Computed values

formula; space group; case; theory; bulk elastic modulus [GPa]; experiment
ordered AlP0.75As0.25; P-4m2, No. 115; -; PBEsol; 83; -
NiCuAl; P3m1, No. 156; -; PET-OMAD-S (machine-learned potential); 143; -
B2NP; Amm2, No. 38; -1.5% uniaxial strain along [100]; PBE+D3(BJ); 170; -
TlBiCdTe3; Cmcm, No. 63; -; r²SCAN+rVV10; 29; -
SrCaZn2Ga2; P-3m1, No. 164; no spin; r2SCAN; 49; -
BaSe3; P-421m; -; r2SCAN; 33; -
TaWMoP3; P3m1, No. 156; -; PET-OMat-S (machine-learned potential); 212; -
B3NP2; Imm2; -; PBEsol; 207; -
face-centered cubic Pd; -; -; PW91; 170; bulk modulus 195 GPa
antifluorite Be2C; -; +0.8% uniaxial strain along [111]; PBEsol; 203; -
VCoB; Pnma; -; r2SCAN; 284; -
KAu2BiP2; C2/c; -; r²SCAN+rVV10; 51; -
MgHgSeTe; R3m, No. 160; -; PET-OMAD-S (machine-learned potential); 41; -
InGaNSb; R3m, No. 160; -; PBEsol; 71; -
PtAgCu2; I-4m2, No. 119; -; PBEsol; 179; -
Rb2NaInF6; Fm-3m, No. 225; on the lattice of Cs2NaInF6; PET-OMAD-S (machine-learned potential); 27; -
MoVC2; R3m, No. 160; -; PBEsol; 234; -
NbCoZnAl4; P4/mmm, No. 123; no spin; r2SCAN; 136; -
chalcopyrite AgAlS2; I-42d; -; PET-OMAD-S (machine-learned potential); 71; -
SiC; P3m1, No. 156; -; PBEsol; 222; SiC (β (cubic), F-43m): bulk modulus 224 GPa
lutetium iron garnet (Lu3Fe5O12); -; -; r²SCAN+U; 171; -
TaVC; P3m1, No. 156; -; PET-OMat-S (machine-learned potential); 221; -
Hf3Ta3NiGa2; P-62m, No. 189; -; r2SCAN; 160; -
CaZn2As2; P-3m1, No. 164; -; PBEsol; 64; -
Au5In; R32, No. 155; -; r2SCAN; 137; -
TaSiC2; P3m1, No. 156; -; r2SCAN; 209; -
rock-salt ScSb; -; -; PBE; 67; bulk modulus 58 GPa (powder, synchrotron X-ray diffraction under pressure)
ZrB; Pmmm, No. 47; -; PBE; 158; -
LuVS4; I4_1/amd, No. 141; -; PBEsol; 65; -
RbO3Cl; R3m, No. 160; -; SevenNet-0 (machine-learned potential); 16; -
Ba2NH; R-3m; +0.5% biaxial strain in the (0001) plane; PBEsol; 36; -
Sc2Pt2Pb; P4/mbm, No. 127; -; r2SCAN; 119; -